| compound | symmetry | theory | result | measured |
|---|---|---|---|---|
| Mo₃TlSe₃ | P6₃/m | r2SCAN+rVV10 | E_hull 0.0 meV/atom; cohesion energy 4.64 eV atom⁻¹; DOS(E_F) 0.016 per eV per atom; Sommerfeld constant without mass enhancement 0.28 mJ/(mol K²); density ρ 7.73 g/cc; formation energy per atom including spin-orbit coupling -0.545 eV atom⁻¹ | Sommerfeld coefficient = 0.91 mJ/(mol K²) for Tl2Mo6Se6 (with about 6% of the Tl missing, from 1.3 to 10 K, by relaxation calorimetry, on a single crystal) |
| IrNiTe₄ | P2/m | r2SCAN+rVV10 | E_hull 5 meV/atom; cohesion energy 4.04 eV atom⁻¹; DOS(E_F) 0.33 per eV per atom; Sommerfeld constant without mass enhancement 4.62 mJ/(mol K²); density ρ 8.91 g/cc; formation energy per atom including spin-orbit coupling -0.280 eV atom⁻¹ | - |
| AlIr₂Ca₂ | C2/c | r²SCAN | E_hull 0.0 meV/atom; cohesion energy 5.08 eV atom⁻¹; DOS(E_F) 0.48 per eV per atom; Sommerfeld constant without mass enhancement 5.65 mJ/(mol K²); density ρ 7.83 g/cc; formation energy per atom including spin-orbit coupling -0.657 eV atom⁻¹ | - |
| Sn₄Ca | Cmcm | r²SCAN | E_hull 78 meV/atom; cohesion energy 3.28 eV atom⁻¹; DOS(E_F) 0.48 per eV per atom; Sommerfeld constant without mass enhancement 5.65 mJ/(mol K²); density ρ 6.22 g/cc; formation energy per atom including spin-orbit coupling -0.250 eV atom⁻¹ | - |
| Ga₂Pd₄YLa | P6̄m2 | r²SCAN | E_hull 22 meV/atom; cohesion energy 4.65 eV atom⁻¹; DOS(E_F) 0.48 per eV per atom; Sommerfeld constant without mass enhancement 9.12 mJ/(mol K²); density ρ 8.41 g/cc | - |
| VScC₂ | P6₃/mmc | r²SCAN | E_hull 0.0 meV/atom; cohesion energy 6.63 eV atom⁻¹; DOS(E_F) 0.32 per eV per atom; Sommerfeld constant without mass enhancement 3.04 mJ/(mol K²); density ρ 4.70 g/cc | - |
| Pt₄Rh₄W | P1 | r²SCAN | E_hull 39 meV/atom; cohesion energy 6.00 eV atom⁻¹; DOS(E_F) 1.02 per eV per atom; Sommerfeld constant without mass enhancement 21.69 mJ/(mol K²); density ρ 17.42 g/cc; formation energy per atom including spin-orbit coupling -0.169 eV atom⁻¹ | - |
| Ga₃Rh₄Mg | R3̄m | r²SCAN | E_hull 0.0 meV/atom; cohesion energy 4.78 eV atom⁻¹; DOS(E_F) 0.19 per eV per atom; Sommerfeld constant without mass enhancement 3.52 mJ/(mol K²); density ρ 9.79 g/cc | - |
| Au₃Pd₄Ti₂ | C2/m | r²SCAN | E_hull 0.0 meV/atom; cohesion energy 4.52 eV atom⁻¹; DOS(E_F) 0.53 per eV per atom; Sommerfeld constant without mass enhancement 11.25 mJ/(mol K²); density ρ 13.1 g/cc; formation energy per atom including spin-orbit coupling -0.536 eV atom⁻¹ | - |
| AlGaAu₂Ca | P4/nmm | r²SCAN | E_hull 0.0 meV/atom; cohesion energy 3.73 eV atom⁻¹; DOS(E_F) 0.39 per eV per atom; Sommerfeld constant without mass enhancement 4.60 mJ/(mol K²); density ρ 8.74 g/cc; formation energy per atom including spin-orbit coupling -0.682 eV atom⁻¹ | - |
| CoNbSc | C2/m | r²SCAN | E_hull 110 meV/atom; cohesion energy 5.15 eV atom⁻¹; DOS(E_F) 0.73 per eV per atom; Sommerfeld constant without mass enhancement 5.16 mJ/(mol K²); density ρ 6.35 g/cc | - |
| Ni₃CoLa₂ | R3̄m | r²SCAN | E_hull 82 meV/atom; cohesion energy 4.57 eV atom⁻¹; DOS(E_F) 0.68 per eV per atom; Sommerfeld constant without mass enhancement 9.60 mJ/(mol K²); density ρ 8.70 g/cc | - |
| Au₅MgCa | I4̄m2 | r²SCAN | E_hull 0.0 meV/atom; cohesion energy 3.56 eV atom⁻¹; DOS(E_F) 0.32 per eV per atom; Sommerfeld constant without mass enhancement 5.25 mJ/(mol K²); density ρ 12.83 g/cc; formation energy per atom including spin-orbit coupling -0.578 eV atom⁻¹ | - |
| FeBaSi₃ | I4mm | r²SCAN | E_hull 291 meV/atom; cohesion energy 4.24 eV atom⁻¹; DOS(E_F) 0.53 per eV per atom; Sommerfeld constant without mass enhancement 6.25 mJ/(mol K²); density ρ 4.80 g/cc | - |
| EuTlS₂ | R3̄m | r2SCAN+rVV10 | E_hull 34 meV/atom; cohesion energy 4.16 eV atom⁻¹; DOS(E_F) 0.65 per eV per atom; Sommerfeld constant without mass enhancement 6.16 mJ/(mol K²); density ρ 6.58 g/cc; formation energy per atom including spin-orbit coupling -1.415 eV atom⁻¹ | - |
| BaCu2Ga | R-3m | r²SCAN | E_hull 5 meV/atom; cohesion energy 3.42 eV atom⁻¹; DOS(E_F) 0.45 per eV per atom; Sommerfeld constant without mass enhancement 4.20 mJ/(mol K²); density ρ 6.17 g/cc | - |
| V₅TiSb₂ | P4̄m2 | r²SCAN | E_hull 30 meV/atom; cohesion energy 4.42 eV atom⁻¹; DOS(E_F) 0.88 per eV per atom; Sommerfeld constant without mass enhancement 16.56 mJ/(mol K²); density ρ 7.45 g/cc; formation energy per atom including spin-orbit coupling -0.280 eV atom⁻¹ | - |
| Pt₈Pd₂Fe | C2/m | r²SCAN | E_hull 6 meV/atom; cohesion energy 5.44 eV atom⁻¹; DOS(E_F) 1.00 per eV per atom; Sommerfeld constant without mass enhancement 25.9 mJ/(mol K²); density ρ 18.41 g/cc; formation energy per atom including spin-orbit coupling -0.131 eV atom⁻¹ | - |
| Nb₃Ti₃Zr | P2₁/m | r²SCAN | E_hull 84 meV/atom; cohesion energy 5.49 eV atom⁻¹; DOS(E_F) 1.28 per eV per atom; Sommerfeld constant without mass enhancement 21.14 mJ/(mol K²); density ρ 6.62 g/cc | - |
| MnPmOSe₂ | P4/nmm | r²SCAN | E_hull 57 meV/atom; DOS(E_F) 0.25 per eV per atom; Sommerfeld constant without mass enhancement 3.00 mJ/(mol K²); density ρ 6.14 g/cc; total magnetic moment without the 4f contribution 4 μB per formula unit | - |
| Ga₃CoY | Pnma | r²SCAN | E_hull 35 meV/atom; cohesion energy 3.98 eV atom⁻¹; DOS(E_F) 0.43 per eV per atom; Sommerfeld constant without mass enhancement 5.05 mJ/(mol K²); density ρ 6.93 g/cc | - |
| PdMoZr₆ | I4/mmm | r²SCAN | E_hull 67 meV/atom; cohesion energy 5.63 eV atom⁻¹; DOS(E_F) 1.12 per eV per atom; Sommerfeld constant without mass enhancement 21.20 mJ/(mol K²); density ρ 7.49 g/cc | - |
| NiCaGe | P4/nmm | r²SCAN | E_hull 22 meV/atom; cohesion energy 4.10 eV atom⁻¹; DOS(E_F) 0.69 per eV per atom; Sommerfeld constant without mass enhancement 4.92 mJ/(mol K²); density ρ 4.98 g/cc | - |
| Co₁₂Ca₂Si₇ | P6̄ | r²SCAN | E_hull 48 meV/atom; cohesion energy 4.81 eV atom⁻¹; DOS(E_F) 0.39 per eV per atom; Sommerfeld constant without mass enhancement 19.1 mJ/(mol K²); density ρ 6.28 g/cc | - |
| Sn₃AuSe₂ | I4/mmm | r2SCAN+rVV10 | E_hull 44 meV/atom; cohesion energy 3.59 eV atom⁻¹; DOS(E_F) 0.27 per eV per atom; Sommerfeld constant without mass enhancement 3.90 mJ/(mol K²); density ρ 7.97 g/cc; formation energy per atom including spin-orbit coupling -0.313 eV atom⁻¹ | - |
| Rh₁₀As₄P | R3̄m | r²SCAN | E_hull 5 meV/atom; cohesion energy 5.20 eV atom⁻¹; DOS(E_F) 0.34 per eV per atom; Sommerfeld constant without mass enhancement 12.2 mJ/(mol K²); density ρ 9.98 g/cc | - |
| Zn₄NbTi₃ | Pmmm | r²SCAN | E_hull 82 meV/atom; cohesion energy 3.46 eV atom⁻¹; DOS(E_F) 0.47 per eV per atom; Sommerfeld constant without mass enhancement 8.88 mJ/(mol K²); density ρ 6.70 g/cc | - |
| Ga₉Ni₂Sc₃ | Immm | r²SCAN | E_hull 29 meV/atom; cohesion energy 3.89 eV atom⁻¹; DOS(E_F) 0.34 per eV per atom; Sommerfeld constant without mass enhancement 11.3 mJ/(mol K²); density ρ 6.54 g/cc | - |
| Y3Ru2Ga | P4/mmm | r²SCAN | E_hull 36 meV/atom; cohesion energy 5.09 eV atom⁻¹; DOS(E_F) 0.52 per eV per atom; Sommerfeld constant without mass enhancement 7.44 mJ/(mol K²); density ρ 7.21 g/cc | - |
| In₂Cu₉Ti | R3̄m | r²SCAN | E_hull 77 meV/atom; cohesion energy 3.70 eV atom⁻¹; DOS(E_F) 0.45 per eV per atom; Sommerfeld constant without mass enhancement 12.6 mJ/(mol K²); density ρ 8.51 g/cc | - |
| LuCoGe2 | Cmcm | r²SCAN | E_hull 51 meV/atom; cohesion energy 4.72 eV atom⁻¹; DOS(E_F) 0.40 per eV per atom; Sommerfeld constant without mass enhancement 3.80 mJ/(mol K²); density ρ 9.32 g/cc | - |
| HfTa2Se6 | C2/m | r2SCAN+rVV10 | E_hull 41 meV/atom; cohesion energy 5.50 eV atom⁻¹; DOS(E_F) 0.51 per eV per atom; Sommerfeld constant without mass enhancement 10.80 mJ/(mol K²); density ρ 8.12 g/cc; formation energy per atom including spin-orbit coupling -1.097 eV atom⁻¹ | - |